Computed values

Ti₃TaN (Pm3̄m), j: 0.0, double counting: fixed, bands: pbesol, kelvin: 600 by PBEsol+DMFT at 600 K with J = 0 eV and a fixed double counting, paramagnetic -> DMFT bandgap Eg in the PM phase 0.0 eV, ratio of the DMFT effective mass to the band mass 1.10, γ per formula unit (DMFT) 7.1 mJ/(mol K²), largest persistent on-site moment along one axis in the paramagnetic DMFT solution 0.10 Bohr magnetons, highest DMFT-calculated instantaneous local moment along the quantization axis 1.45 Bohr magnetons
Co₃NiAlSi₃ (R3), double counting: fixed, bands: r2scan, kelvin: 600 by r2SCAN+DMFT at 600 K with a fixed double counting, paramagnetic -> DMFT bandgap Eg in the PM phase 0.0 eV, ratio of the DMFT effective mass to the band mass 1.28, γ per formula unit (DMFT) 2.6 mJ/(mol K²), largest persistent on-site moment along one axis in the paramagnetic DMFT solution 0.05 Bohr magnetons, highest DMFT-calculated instantaneous local moment along the quantization axis 1.28 Bohr magnetons
Ti4CoPd11 (Amm2), double counting: fixed, bands: pbesol, kelvin: 600 by PBEsol+DMFT at 600 K with a fixed double counting, paramagnetic -> DMFT bandgap Eg in the PM phase 0.0 eV, ratio of the DMFT effective mass to the band mass 1.31, γ per formula unit (DMFT) 9.7 mJ/(mol K²), largest persistent on-site moment along one axis in the paramagnetic DMFT solution 0.37 Bohr magnetons, highest DMFT-calculated instantaneous local moment along the quantization axis 1.61 Bohr magnetons
MAB phase Mn₂AlB₂ by PBEsol+DMFT at 600 K with a fixed double counting, paramagnetic -> DMFT bandgap Eg in the PM phase 0.0 eV, ratio of the DMFT effective mass to the band mass 2.12, γ per formula unit (DMFT) 34.1 mJ/(mol K²), highest DMFT-calculated instantaneous local moment along the quantization axis 2.04 Bohr magnetons, DMFT persistent local moment 0.80 Bohr magnetons [expt.: band gap = 0 eV (metallic, no gap)]
Fe3Ni (P4/mmm) by PBEsol+DMFT at 600 K with a fixed double counting, paramagnetic -> DMFT bandgap Eg in the PM phase 0.0 eV, highest DMFT-calculated instantaneous local moment along the quantization axis 2.57 Bohr magnetons, DMFT persistent local moment 2.20 Bohr magnetons
Fe₂NbSn (Fm3̄m), double counting: fixed, bands: pbesol, kelvin: 600 by PBEsol+DMFT at 600 K with a fixed double counting, paramagnetic -> DMFT bandgap Eg in the PM phase 0.0 eV, ratio of the DMFT effective mass to the band mass 2.60, γ per formula unit (DMFT) 36.1 mJ/(mol K²), largest persistent on-site moment along one axis in the paramagnetic DMFT solution 0.80 Bohr magnetons, highest DMFT-calculated instantaneous local moment along the quantization axis 1.85 Bohr magnetons
Li8RhS6 (R-3), double counting: fixed, bands: r2scan, kelvin: 600 by r2SCAN+DMFT at 600 K with a fixed double counting, paramagnetic -> DMFT bandgap Eg in the PM phase 0.0 eV, ratio of the DMFT effective mass to the band mass 1.10, γ per formula unit (DMFT) 23.9 mJ/(mol K²), largest persistent on-site moment along one axis in the paramagnetic DMFT solution 0.21 Bohr magnetons, highest DMFT-calculated instantaneous local moment along the quantization axis 1.21 Bohr magnetons
Fe3Zn2 (R-3m), u: 6.5, double counting: fixed, bands: r2scan, kelvin: 600 by r2SCAN+DMFT at 600 K with U = 6.5 eV and a fixed double counting, paramagnetic -> DMFT bandgap Eg in the PM phase 0.0 eV, largest persistent on-site moment along one axis in the paramagnetic DMFT solution 1.40 Bohr magnetons, highest DMFT-calculated instantaneous local moment along the quantization axis 2.16 Bohr magnetons